First-principles data

Sr3VSi2O8 [P-3m1] | r2SCAN+U | mean Bader basin volume V_Bader of Sr: 16.3 Å3 | mean Bader basin volume V_Bader of V: 9.5 Å3 | mean Bader basin volume V_Bader of Si: 2.7 Å3 | mean Bader basin volume V_Bader of O: 14.6 Å3
SrHfO3 [R-3], +2% biaxial strain in the (0001) plane | GGA-PBEsol | energy difference ΔE with respect to the unstrained lattice: 10.56 meV/atom | avg. in-plane stress (+ = tension): 5.738 GPa
fluorite-type AuIn2, -0.8% uniaxial strain along [111] | PET-OMAD-S (machine-learned potential) | cell volume per atom: 23.3 Å³ per atom [measured: unstrained AuIn2 (Fm-3m): volume 22.91 Å³/atom (diffraction)]
Na2CuSi4O10 [P-1] | r2SCAN+U | mean Bader basin volume V_Bader of Na: 8.9 Å3 | mean Bader basin volume V_Bader of Cu: 11.6 Å3 | mean Bader basin volume V_Bader of Si: 2.8 Å3 | mean Bader basin volume V_Bader of O: 17.0 Å3
a-HfO2 with an AuIr overlayer | r²SCAN (remark: a learned potential made the glass) | work function Φ of the detached electrode: 4.98 eV | unrelaxed work of adhesion: 0.622 J/m^2
C10H16ClN3O3 [P-1] | r2SCAN+rVV10 | mean Bader basin volume V_Bader of C: 9.1 Å3 | mean Bader basin volume V_Bader of H: 4.9 Å3 | mean Bader basin volume V_Bader of O: 17.8 Å3 | mean Bader basin volume V_Bader of N: 9.7 Å3 | mean Bader basin volume V_Bader of Cl: 33.9 Å3
WIr2Zn [P4/mmm] | r²SCAN | W-site Vzz: 1.41 ×10²¹ V/m² | quadrupole asymmetry parameter for tungsten: 0.00 | Zn-site Vzz: -0.27 ×10²¹ V/m² | quadrupole asymmetry parameter for zinc: 0.00 | abs(CQ) for Zn: 0.796 MHz | position of the highest-frequency peak in the zinc NQR spectrum: 0.239 MHz
Ba2Si5N8 [Pmn21] | r2SCAN+rVV10 | shear elastic modulus: 109 GPa | tensile modulus: 272 GPa
K2ScNp3O12 [C2/m] | r2SCAN+U | K-site Vzz: 0.39 ×10²¹ V/m² | quadrupole asymmetry parameter for potassium: 0.49 | abs(CQ) for K: 0.572 MHz | position of the highest-frequency peak in the potassium NQR spectrum: 0.297 MHz | Sc-site Vzz: 1.04 ×10²¹ V/m² | quadrupole asymmetry parameter for scandium: 0.49
NaBa2Fe2N3 [C2/c] | r²SCAN | ΔEf: -0.54 eV atom⁻¹
cadmium diarsenide [I4122], -1.5% uniaxial strain along [110] | HSE | computed electronic band gap: 0.84 eV [measured: unstrained CdAs2 (I4122): band gap 1.0 eV (298 K)]
RbTlHg2Se4 [I222] | r2SCAN+rVV10 | me*[100]: 0.20 m_e | me* along b: 0.42 m_e | me* along c: 0.50 m_e
MnAuTe2 [R-3m] | r2SCAN+rVV10 | Mn-3d N(EF) per eV per Mn atom: 0.16 | Au-5d N(EF) per eV per Au atom: 0.046 | Te-5s N(EF) per eV per Te atom: 0.011 | Te-5p N(EF) per eV per Te atom: 0.34
Fr2Np2O7 [C2/m] | r2SCAN+U | mean Bader effective charge QB of Fr: 0.91 e | mean Bader effective charge QB of Np: 2.84 e | mean Bader effective charge QB of O: -1.07 e
NiZrSnO6 [Pca21] | r2SCAN+U+rVV10 | cell volume per atom: 10.6 Å³ per atom
LaMg3Ir2 [C2/m] | r²SCAN | stiffness coefficient c44: 40.3 GPa | stiffness coefficient c55: 21.3 GPa | stiffness coefficient c66: 21.1 GPa | stiffness coefficient c15: 9.5 GPa | stiffness coefficient c25: -0.1 GPa | stiffness coefficient c35: 3.2 GPa